Calculations on CaIrSi3 (I4mm) with GGA-PBE yield a ΔH$_{f}$ of -0.62 eV per atom. With r²SCAN, we obtain for Rb$_{9}$K$_{28}$Cl$_{37}$ (P$\bar{4}$m2) a ΔH$_{f}$ of -2.19 eV per atom. With r²SCAN, we obtain for ScMg$_{3}$ (Fm$\bar{3}$m) a ΔH$_{f}$ of -0.04 eV per atom. With r²SCAN+rVV10, we obtain for NaCuTe (P$\bar{6}$m2) a ΔH$_{f}$ of -0.54 eV per atom. With GGA-PBEsol, we obtain for ordered Ga$_{0.375}$Al$_{0.625}$As (Cm) (remark: doubtful: it includes the strain energy of another functional's geometry) a ΔH$_{f}$ of -0.38 eV per atom. Calculations on SrLaNi₄P₄ (Cmmm, #65) with r²SCAN yield a ΔH$_{f}$ of -0.96 eV per atom. Calculations on MnZn$_{2}$As$_{2}$ (P$\bar{3}$m1) with r²SCAN+rVV10 yield a ΔH$_{f}$ of -0.24 eV per atom. With MS2, we obtain for L21 TiCu$_{2}$In (remark: doubtful: it includes the strain energy of another functional's geometry) a ΔH$_{f}$ of -0.17 eV per atom. Experiment gives BiSI (Pnma) a formation enthalpy of -121.7 kJ/mol (powder, 298 K, EMF of concentration cells). Calculations on demicheleite-(I) (BiSI) (Pnma) with rev-vdW-DF2 yield a ΔH$_{f}$ of -0.45 eV per atom. Calculations on TiNbN2 (P-6m2) with PET-OMAD-S (machine-learned potential) yield a ΔH$_{f}$ of -1.52 eV per atom. With r²SCAN, we obtain for PtPb$_{4}$ (P4/nbm) a ΔH$_{f}$ of -0.17 eV per atom. With r²SCAN, we obtain for pyrochlore Hg$_{2}$Sb$_{2}$O$_{7}$ a ΔH$_{f}$ of -1.18 eV per atom. Experimentally, VP (P63/mmc) has a formation enthalpy of -255.2 kJ/mol (298 K, relative to red phosphorus). Calculations on NiAs-type VP (P63/mmc) with r²SCAN+rVV10 yield a ΔH$_{f}$ of -0.93 eV per atom. Calculations on AlSbI (P$\bar{3}$m1) with rev-vdW-DF2 yield a ΔH$_{f}$ of -0.32 eV per atom. With r²SCAN, we obtain for Tl$_{3}$ScCl$_{6}$ (Fm$\bar{3}$m) a ΔH$_{f}$ of -1.64 eV per atom. Calculations on Mn$_{7}$Al$_{2}$O$_{10}$ (P1) with r²SCAN+U yield a ΔH$_{f}$ of -2.27 eV per atom. With r²SCAN, we obtain for Li$_{4}$SnS$_{4}$ (C2/c) a ΔH$_{f}$ of -1.14 eV per atom. Calculations on KLiSeO$_{4}$ (Cc) with r²SCAN yield a ΔH$_{f}$ of -1.57 eV per atom. In the lab, LaOF (R-3m) shows a formation enthalpy of -1211 kJ/mol (powder, 298 K, oxide melt drop solution calorimetry). With r²SCAN, we obtain for tetragonal LaOF a ΔH$_{f}$ of -4.16 eV per atom. Calculations on Th$_{3}$Pd$_{3}$Au (R$\bar{3}$) with GGA-PBE yield a ΔH$_{f}$ of -0.76 eV per atom. With GGA-PBE, we obtain for LiCrBO$_{4}$ (I$\bar{4}$) a ΔH$_{f}$ of -2.09 eV per atom. Calculations on ScIrZn$_{2}$ (Fm$\bar{3}$m) with GGA-PBEsol yield a ΔH$_{f}$ of -0.48 eV per atom. Calculations on RbTmS$_{2}$ (R$\bar{3}$m) with r²SCAN+rVV10 yield a ΔH$_{f}$ of -2.18 eV per atom. With r²SCAN, we obtain for PdCu$_{2}$Zn (P4/mmm) a ΔH$_{f}$ of -0.27 eV per atom. Calculations on Tl$_{4}$MnS$_{3}$ (P3m1) with r²SCAN yield a ΔH$_{f}$ of -0.58 eV per atom. Measurements on ZrTiO4 (Pbcn) find a formation enthalpy of -2024.1 kJ/mol (298 K). Calculations on ordered Zr$_{0.5}$Ti$_{0.5}$O$_{2}$ (Cmm2) with r²SCAN yield a ΔH$_{f}$ of -3.46 eV per atom. With r²SCAN, we obtain for VNi$_{3}$ (P6$_{3}$/mmc) a ΔH$_{f}$ of -0.20 eV per atom. With GGA-PBEsol, we obtain for Mg$_{2}$Ni$_{5}$In$_{3}$ (R$\bar{3}$m) a ΔH$_{f}$ of -0.19 eV per atom. Calculations on HoMgHO$_{2}$ (R3m) with r²SCAN yield a ΔH$_{f}$ of -2.56 eV per atom. With r²SCAN+rVV10, we obtain for LiSc (Pm$\bar{3}$m) a ΔH$_{f}$ of 0.25 eV per atom. Calculations on BiSb$_{3}$Sn$_{4}$O$_{14}$ (R$\bar{3}$m) with SevenNet-0 (machine-learned potential) yield a ΔH$_{f}$ of -1.44 eV per atom. With r²SCANh, we obtain for RbLuW2O8 (C2/c) a ΔH$_{f}$ of -2.73 eV per atom.